Computed values

According to r2SCAN with HSE06 band edges, the Pb_Na defect in B5NaO9Pb [P21/c, No. 14] (at the allowed chemical potentials that minimize its formation energy) (remark: further charges may be stable) has a defect formation energy at the valence band maximum (q = +1) of -2.59 eV, a defect formation energy at the valence band maximum (q = 0) of 1.95 eV and a defect formation energy at the valence band maximum (q = -1) of 7.02 eV. According to r²SCAN, CPtV2 [P63/mmc, No. 194] has a formation enthalpy of -0.6 eV/atom. According to r²SCAN, GaRh4Si3Y2 [P-4m2, No. 115] has a width of the hyperbolic region of 0.00 eV and an average interband dielectric loss factor ε″ over the 800–2500 nm band of 40. At the r²SCAN level, Ni12P7Pr2 [P-6, No. 174] shows a Pr 5d PDOS at EF (states/eV/Pr atom) of 0.40, a Ni 3d PDOS at EF (states/eV/Ni atom) of 0.50 and a P 3p PDOS at EF (states/eV/P atom) of 0.25. At the r2SCAN+rVV10 with HSE06 band edges level, a SnSe(100) (Pnma)/ZnTe(110) heterostructure shows a valence-band offset (SnSe minus ZnTe) of 0.55 eV and a conduction-band offset (SnSe minus ZnTe) of -0.51 eV. At the r²SCAN level, Hg-1223 (Hg-1223) shows an E above hull of 2 meV per atom, a cohesive energy of 4.61 eV/atom, a mass density of 6.11 g/cm3 and an E_form (SOC) of -1.921 eV/atom. At the HSE06 level, ordered Mg0.25Cd0.75S0.25Se0.75 [R3m, No. 160] (biaxially strained by +2% in the (0001) plane) shows a lowest q = 0 optical phonon frequency ν_opt (minus sign if imaginary) of 32.21 cm^-1. According to HSE06, CCe2S [R-3m, No. 166] has a max abs(m) in Ce atomic spheres of 0.94 μB. At the r2SCAN+rVV10 level, Br8IrPb2 [P-1, No. 2] shows a CBM effective mass of 2.60 m0. According to MACE-MPA-0 (machine-learned potential), AlCoMn2 [F-43m, No. 216] (ε_[001] = -1%, uniaxial) has a total energy per atom referenced to zero strain of 0.420 meV per atom and an axial stress under uniaxial loading (tensile positive) of -1.174 GPa. At the r²SCAN level, LaRhIrGe2 [P4/nmm] shows a mean atoms-in-molecules (AIM) charge on La of 1.63 e, a mean atoms-in-molecules (AIM) charge on Rh of -0.63 e, a mean atoms-in-molecules (AIM) charge on Ir of -1.32 e and a mean atoms-in-molecules (AIM) charge on Ge of 0.16 e. As measured, unstrained HoGa2 (P6/mmm) has an ordered moment of 9.5 μB (for Ho, 4.2 K). At the PBEsol level, holmium digallide [Fd-3m, No. 227] (constrained to the HoAl2 lattice) shows an average DOS within approximately ±0.2 eV of the Fermi level of 5.482 states/eV per atom, a spin polarisation near the Fermi level of -90.11 % and a highest spin moment of any atom of 3.495 μB. According to r²SCAN, F8Li4Zr [Pnma, No. 62] has an elastic constant C11 of 126 GPa, an elastic constant C12 of 50.8 GPa, an elastic constant C13 of 34.1 GPa, an elastic constant C22 of 146 GPa, an elastic constant C23 of 39.7 GPa and an elastic constant C33 of 107 GPa. At the r²SCAN level, CGaOY [R-3m, No. 166] (ε_[1-100] = -4.5%, uniaxial) shows a static dielectric constant ε0 of 19. When Ga0.4Al0.6N (alloy, P63mc) is measured, the band gap is 5.0 eV (film, 10 K, band-edge photoluminescence peak). According to PBEsol, ordered Ga0.4Al0.6N [R3m, No. 160] has a theoretical bandgap energy of 2.8 eV. According to r²SCAN, NbNi9As2 [P4/mmm] has a resistivity–mean free path product along the worst axis of 31.8 ×10⁻¹⁶ Ω m² and a spin polarization of the current of 47 %. At the r²SCAN level, La2Cu2O2TeS [P4mm] shows a Frohlich constant for electrons of 1.51, a polaron binding energy for electrons of 54 meV, a m*_pol (electron) of 0.82 m0, a Fröhlich electron-phonon coupling parameter for holes of 1.73, a h⁺ polaron binding energy of 62 meV and a hole polaron effective mass of 1.0 m0. At the HSE06 level, Cs4Fe2O5 [C2/c] shows a theoretical bandgap energy of 3.9 eV. According to r2SCAN+rVV10 with HSE06 band edges, Pm-3n Nb3Au(110) on R-3c LaAlO3(11-20) (remark: this method failed a lab check: a barrier's change between two metals on one substrate) has an electron barrier height of 0.98 eV and a hole barrier height of 4.26 eV. According to r2SCAN+rVV10, Ce2PaRb2Se6 [C2/m, No. 12] has a spacing between the uppermost valence band and the next one of like spin of 1.78 eV and a separation of the valence-band edges of the two spin channels of 0.19 eV. At the HSE06 level, CsTlY2Se4 [P-6m2] shows a theoretical bandgap energy of 2.2 eV. At the r2SCAN+rVV10 level, the (110) surface plane of Bi2La5Si2 [Cmce, No. 64] (outermost layer a half-occupied layer of La, subsurface La and Si) shows an outward relaxation of surface La atoms relative to the slab center of -0.04 Å. At the WC level, Ti5Ru6 [Immm] (+1% biaxial strain in the (100) plane) shows an average DOS within approximately ±0.4 eV of the Fermi level of 0.717 states/eV per atom. At the r2SCAN shifted to the HSE06 gap level, ordered GaAl2O5 [Pnnm, No. 58] shows a RI at 589 nm (along a) of 1.62, a refractive index n along [010] at λ = 589 nm of 1.72 and an index of refraction for c-polarized light (589 nm) of 1.61. At the CAM-B3LYP level, ordered Ba0.5Ca0.5Cd2As2 [Cmmm, No. 65] shows a theoretical bandgap energy of 2.3 eV. At the r²SCAN level, HoIr2Si2 [I4/mmm, No. 139] shows a plasma energy of 4.52 eV, a root-mean-square Fermi velocity of 5.84 ×10⁵ m/s, a λ × ρ0 of 16.5 ×10⁻¹⁶ Ω m², a minimum plasma energy ħω_p of 3.92 eV, a maximum plasma frequency of 5.53 eV and a ρλ product along the best axis of 11.9 ×10⁻¹⁶ Ω m². According to r²SCAN, BiMgPd2 [P4/mmm, No. 123] has a plasma energy of 5.45 eV, a root-mean-square Fermi velocity of 7.70 ×10⁵ m/s, a λ × ρ0 of 13.5 ×10⁻¹⁶ Ω m², a minimum plasma energy ħω_p of 5.07 eV, a maximum plasma frequency of 5.63 eV and a ρλ product along the best axis of 13.1 ×10⁻¹⁶ Ω m². According to r2SCAN+rVV10, Hf3Te4 [P63/m, No. 176] has a CIELAB lightness of 64, a CIE a* of -6, a b* value of 4 and a C* of 7. At the r2SCAN shifted to the HSE06 gap level, O9Pb3TiZr2 [P3m1, No. 156] shows a n⊥c (λ = 589 nm) of 2.46 and an index of refraction for c-polarized light (589 nm) of 2.40. Experimentally, unstrained CdS (sphalerite, F-43m) has a band gap of 2.4 eV. At the HSE06 level, cubic cadmium sulfide [F-43m, No. 216] (ε_[111] = +0.75%, uniaxial) shows a theoretical bandgap energy of 2.1 eV. At the r2SCAN+rVV10 level, recoil-free γ-ray resonance absorption by antimony-121 in BaPbRb2Sb2 [Pmc21, No. 26] shows a mean isomer shift δ with respect to InSb of 0.30 mm/s. At the r²SCAN level, C3NNb6 [R3, No. 146] shows a CIELAB lightness of 79, a CIE a* of 0.00, a b* value of 3 and a C* of 3.